DFT results

tetragonal Na<sub>2</sub>Sn<sub>3</sub>Br<sub>8</sub> (P-4m2, tetragonal) by r²SCAN+rVV10 => total magnetic moment per atom 0.00 μB/atom
cubic Ni<sub>6</sub>SeO<sub>8</sub> (Fm-3m, cubic) by r²SCAN+U => total magnetic moment per atom 0.00 μB/atom
K (Im-3m), at 6 GPa by PBE => average volume per atom 41.0 Å3/atom [experimental value: K (Im-3m) at ambient pressure: volume = 72.23 Å³/atom (78 K, diffraction)]
triclinic KBP<sub>2</sub>O<sub>7</sub> (P-1, triclinic) by r²SCAN+rVV10 => average volume per atom 13.9 Å3/atom
orthorhombic Cd<sub>2</sub>ZnTe<sub>3</sub> (Imm2, orthorhombic), -1% (010) biaxial strain by bond-order (force field) => lowest zone-center optical phonon frequency (negative if imaginary) 60.96 cm⁻¹
B2 RuAl (Pm-3m), +4.5% shear strain between [110] and [001] by r2SCAN => lowest zone-center optical phonon frequency (negative if imaginary) 293.9 cm⁻¹, λ<sub>e</sub>-ph 0.398, conduction-electron mean free path at 300 K 8.458 nm
Sc2InN3 (P-3m1) by PET-OMAD-S (machine-learned potential) => average volume per atom 11.6 Å3/atom
LiSbP2Se6 (P21/c) by G0W0 with spin-orbit coupling => theoretical band gap E<sub>g</sub> 2.39 eV
tetragonal UAs<sub>2</sub> (P4/nmm, tetragonal) by r2SCAN => average volume per atom 21.9 Å3/atom [experimental value: volume = 21.15 Å³/atom (diffraction)]
BeZnS2 (P3m1), +1% uniaxial strain along [0001] by PBEsol => average transverse strain -0.222 %
Pr2Ti2O5S2 (I4/mmm) by HSE06 (remark: 4f levels left out) => theoretical band gap E<sub>g</sub> 2.05 eV
BP with Be impurities at 10^19 cm⁻³, grown at 975 °C under conditions corresponding to 0.5 on a scale from anion-poor (0) to anion-rich (1) by r²SCAN (remark: in holes, at the solubility limit) => log10 of the maximum achievable doping in cm⁻³ 18.62
Sb2SiO5 (C2/c) by r2SCAN => ε<sub>∞</sub> 4.21
tetragonal Ta<sub>2</sub>Si (I4/mcm, tetragonal) by MACE-MPA-0 (machine-learned potential) => average volume per atom 16.2 Å3/atom
Pd6Sn2Ge (P-62m), no spin by r2SCAN => ρ<sub>calc</sub> 10.66 g/cm^3, cohesive energy 4.44 eV/atom, density of states at the Fermi energy 0.20 per eV per atom
2H-MoSe<sub>2</sub> by r²SCAN, of the electrons alone, at long wavelengths => birefringence δ 1.395, refractive index 3.592 [experimental value: size of the birefringence = 1.44 (layered, uniaxial, at 1550 nm, optically negative, spectroscopic ellipsometry), refractive index = 4.22]